When MgCd2Bi2 [P-3m1] is calculated with PBEsol, the lowest optical-branch frequency at the BZ center (negative for an imaginary mode) is 32.48 cm⁻¹.
We ran PBEsol on Cl4Cu2Zn [P-42m] and found that its mean atomic volume is 21 A^3/atom.
When Hf2IrMn [Fm-3m] is calculated with r2SCAN, the imaginary part of the interband dielectric function at 3 eV is 24 and the imaginary part of the interband dielectric function at 5 eV is 8.7.
When amorphous Hf19.9Zr16.9O42.3N20.9 is calculated with r2SCAN+rVV10 (remark: a learned potential made the glass; this method failed its lab check; its conductivities tend to be low), the thermal conductivity (Allen-Feldman, 100 K) is 0.418 W/(m·K), the thermal conductivity (Allen-Feldman, 150 K) is 0.579 W/(m·K), the thermal conductivity (Allen-Feldman, 200 K) is 0.699 W/(m·K), the thermal conductivity (Allen-Feldman, 250 K) is 0.786 W/(m·K), the thermal conductivity (Allen-Feldman, 400 K) is 0.926 W/(m·K) and the thermal conductivity (Allen-Feldman, 500 K) is 0.970 W/(m·K).
We ran r2SCAN+U on HgNi4O5 [R-3m] and found that its rigidity modulus is 34 GPa and its modulus of elasticity in tension is 97 GPa.
When KO2Rb [C2/c] (+2.25% axial strain along [001] at fixed cross-section) is calculated with r2SCAN, the lowest optical-branch frequency at the BZ center (negative for an imaginary mode) is 65.50 cm⁻¹.
When Au7Ga5 [P-1] is calculated with r2SCAN, the real part of the dielectric function at 633 nm is -18 and the imaginary permittivity ε″ at 633 nm is 24.
We ran r2SCAN on CaGa3In [Pmn21] (remark: metallic, and in good metals electrons carry most of the heat) and found that its K/G is 1.65, its longitudinal sound velocity v_L is 4.23 km/s, its transverse speed of sound is 2.45 km/s, its mean sound velocity v_m is 2.72 km/s, its Debye temperature T_D is 288 K and its minimum lattice thermal conductivity is 0.64 W/(m·K).
When Heusler Co2MnSi is calculated with RPA@PBEsol (remark: doubtful: it includes the strain energy of another functional's geometry), the heat of formation is -0.4 eV/atom. Measurements on it find a formation enthalpy of -169 kJ/mol (at 298 K, by direct synthesis calorimetry).
We ran r2SCAN+rVV10 on S4Tl2TmY [P2/m] and found that its average volume of thallium atoms by Bader partitioning is 29.1 Å^3, its average volume of thulium atoms by Bader partitioning is 14.4 Å^3, its average volume of yttrium atoms by Bader partitioning is 14.4 Å^3 and its average volume of sulfur atoms by Bader partitioning is 28.9 Å^3.
We ran PBEsol on A15 Mo3Sn [Pm-3n] and found that its heat of formation is 0.0 eV/atom.
We ran r2SCAN on AgS2SeSrY [Cmcm] and found that its lowest optical-branch frequency at the BZ center (negative for an imaginary mode) is 34.25 cm⁻¹.
We ran r2SCAN on RbCeRuH6 [F-43m] and found that its depth of the opposite-spin valence-band top below the VBM is 0.49 eV.
We ran r2SCAN on Ga4Sc2Zr [Immm] and found that its site-averaged Sc spin moment (incl. induced contributions) is 0.36 μB.
When CNa2O7PV [P21] is calculated with r2SCAN+U, the spin splitting between the valence band edges is 1.76 eV and the spin splitting between the conduction band edges is 1.24 eV.
We ran PET-OMat-S (machine-learned potential) on NiAgCu2In2 [P3m1] and found that its C44 is 24.47 GPa, its Poisson's ratio from the Hill-averaged bulk and shear moduli is 0.370, its v_L (polycrystal) is 3.892 km/s, its S-wave velocity of the polycrystalline material is 1.769 km/s and its elastic Debye temperature θ_D is 236.8 K.
When Mg substituting for Hf in Hf2Ge [I4/mcm] (1 in 16) is calculated with HSE06, the average DOS within approximately ±0.4 eV of the Fermi level is 0.398 states/eV per atom.
We ran r2SCAN+rVV10 with HSE06 band edges on a Cl interstitial (Cl_i) in rhombohedral germanium(II) telluride (under the most favorable growth conditions for the defect) and found that its ΔE_f(q = +3) with the Fermi energy at the VBM is 3.27 eV, its ΔE_f(q = +2) with the Fermi energy at the VBM is 2.74 eV and its ΔE_f(q = +1) with the Fermi energy at the VBM is 2.33 eV.
We ran r2SCAN + spin-orbit coupling on n-type conduction in h-boron nitride and found that its Seebeck coefficient at 300 K and a carrier concentration of 1e+18 cm⁻³ is -480 uV/K, its Seebeck coefficient at 300 K and a carrier concentration of 1e+19 cm⁻³ is -285 uV/K, its Seebeck coefficient at 300 K and a carrier concentration of 1e+20 cm⁻³ is -115 uV/K and its Seebeck coefficient at 300 K and a carrier concentration of 1e+21 cm⁻³ is -33 uV/K.
We ran r2SCAN on Cu2F7Rb2Tl [I4/mmm] and found that its density of states at the Fermi energy including spin-orbit interaction is 0.16 per eV per atom.
We ran r2SCAN shifted to the HSE06 gap on O3PbRb2 [Cmc21] and found that its refractive index extrapolated to infinite wavelength is 1.88, its electronic dielectric constant is 3.53, its index of refraction n for 589 nm light is 1.97, its long-wavelength refractive-index anisotropy is 0.061, its Δn(589 nm) is 0.085 and its V_d is 10.
We ran HSE06 + spin-orbit coupling on n-type conduction in AgCuGa2O4 [P-6m2] and found that its Seebeck coefficient at 300 K and a carrier concentration of 1e+18 cm⁻³ is -399 uV/K, its Seebeck coefficient at 300 K and a carrier concentration of 1e+19 cm⁻³ is -209 uV/K and its Seebeck coefficient at 300 K and a carrier concentration of 1e+20 cm⁻³ is -67 uV/K.
When BiGaSe4 [Cmmm] is calculated with PBEsol, the heat of formation is 0.0 eV/atom.
We ran PBEsol on a neutral Mg vacancy in Mg2PdGa8 [P4/mmm] (33-atom cell, from the pure elements) and found that its E_f is 0.5 eV.